zhangpeishanite (barium fluorochloride) by vdW-DF2 -> volume per atom 25 Å3/atom; vs experimental value: volume 23.56 Å³/atom (diffraction)
Mg2CdZn2Se5 (space group I-4m2) by WC -> volume per atom 25 Å3/atom
ZnIn$_{2}$Te$_{4}$ (zinc indium telluride) (space group I$\bar{4}$, tetragonal) by DFT (r2SCAN) -> volume per atom 34 Å3/atom
layered double perovskite Cs$_{4}$CdSb$_{2}$Cl$_{12}$ by r2SCAN+rVV10 -> volume per atom 31 Å3/atom
Pd (space group R-3m) by DFT (PBEsol) -> volume per atom 15 Å3/atom; vs experimental value: Pd (Fm-3m): volume 14.71 Å³/atom (diffraction)
K3 Rb1 Si4 (space group P$\bar{4}$3n, cubic) by LAK -> volume per atom 32 Å3/atom
Ba2Mg7H18 (space group P-1) by DFT (r2SCAN) -> volume per atom 11 Å3/atom
Au1 Co1 Cu1 Sn1 (space group P3m1, trigonal) by HSEsol -> volume per atom 16 Å3/atom